First-principles data

GaScIn2N4 (space group Cm), +2% biaxial strain in the (100) plane by DD-r²SCANH → calculated minimum direct energy gap 2.425 eV
strontium aluminate (space group Ama2) by r²SCANh → calculated minimum direct energy gap 5.327 eV; vs experiment: SrAl2O4 (P21): band gap 6.5 eV
Na2SrSbF (space group P4/mmm) by GW (G₀W₀@PBEsol) → calculated minimum direct energy gap 1.930 eV
Na2WO2F4 (space group C2/m) by r²SCAN+D3(BJ) → calculated minimum direct energy gap 2.960 eV
Mg2Cd2ZnTe5 (space group R3m) by DFT-HSE06 → calculated minimum direct energy gap 1.984 eV
2H-tungsten diselenide, +1% uniaxial strain along [11-20], other dimensions held by rev-vdW-DF2 → calculated minimum direct energy gap 1.466 eV; vs experiment: unstrained WSe2 (2H, P63/mmc): smallest direct gap 1.78 eV (single crystal, 117 K, A exciton series limit, n = 2 to 5, thickness above 200 nm, exciton absorption series)
LiNbRhTl (space group F-43m) by DFT-HSE06 → calculated minimum direct energy gap 1.429 eV, G_VRH 60.07 GPa, VRH Young's modulus 159.4 GPa, c11 206.8 GPa, c12 126.7 GPa, c44 78.77 GPa
Sn2Hg2ZnS5 (space group R3m) by HISS+SOC → calculated minimum direct energy gap 1.060 eV, directionally averaged hole effective mass (harmonic mean) 0.331 mₑ
Sc2InAlN4 (space group P3m1), at 4 GPa by DFT-HSE06 (remark: doubtful: the cell's symmetry or starting geometry may have kept it from a lower structure) → calculated minimum direct energy gap 2.881 eV
ordered In0.8Ga0.2N (space group Imm2) by HISS → calculated minimum direct energy gap 1.481 eV; vs experiment: In0.8Ga0.2N (alloy, P63mc): band gap 0.98 eV (film, 10 K, photoluminescence)
SnBi2ZrO6 (space group R3), +1.5% shear strain between [0001] and [1-100] by r²SCAN50 → calculated minimum direct energy gap 5.480 eV
C26H16O2 (space group P21/c) by non-SCC DFTB+LJ (tight binding) → calculated minimum direct energy gap 2.501 eV
C18H14O2Se2 (space group P-1), +1.5% biaxial strain in the (010) plane by evGW0@r²SCAN → calculated minimum direct energy gap 2.534 eV
alpha-germanium monosulfide, +1.6% uniaxial strain along [001] by rVV10 → calculated minimum direct energy gap 1.414 eV; vs experiment: unstrained GeS (Pnma): smallest direct gap 1.6 eV (single crystal, room-temperature absorption)
β-lead(II) fluoride by RS-DDH → calculated minimum direct energy gap 6.963 eV; vs experiment: band gap 5.0 eV (cubic)
CaPbHgO2Cl2 (space group Cm) by AM05 → calculated minimum direct energy gap 2.759 eV
lanthanum ditelluride (space group C2/m), +1.5% uniaxial strain along [100] by RS-DDH → calculated minimum direct energy gap 1.406 eV
GaAlPAs (space group P3m1), +3% biaxial strain in the (0001) plane, other dimensions held by DD-PBE0 → calculated minimum direct energy gap 1.263 eV
Ge2N2O (space group Cmc21), +2% uniaxial strain along [010], other dimensions held by HISS → calculated minimum direct energy gap 5.399 eV
copper gallium diselenide (space group R-3m) by TASK → calculated minimum direct energy gap 1.466 eV; vs experiment: CuGaSe2 (chalcopyrite, I-42d): band gap 1.68 eV (300 K)
InGa2SbAs2 (space group Cm) by DFT-HSE06 → calculated minimum direct energy gap 0.620 eV
Cs2SeF4Cl2 (space group I4/m), (101) surface, 5.8 Å film by HISS+SOC → calculated minimum direct energy gap 4.466 eV
Cs2TlCl5(100) surface (space group I4mm), 15.4 Å film by DFT-HSE06 → calculated minimum direct energy gap 3.614 eV
WO3 (space group P4/nmm), +4.5% shear strain between [100] and [001] by DFT-HSE06 → calculated minimum direct energy gap 1.730 eV, strain energy 5.520 meV/atom, shear stress τ 2.818 GPa; vs experiment: unstrained WO3 (P21/c): smallest direct gap 3.5 eV (direct optical gap, photoelectrochemical)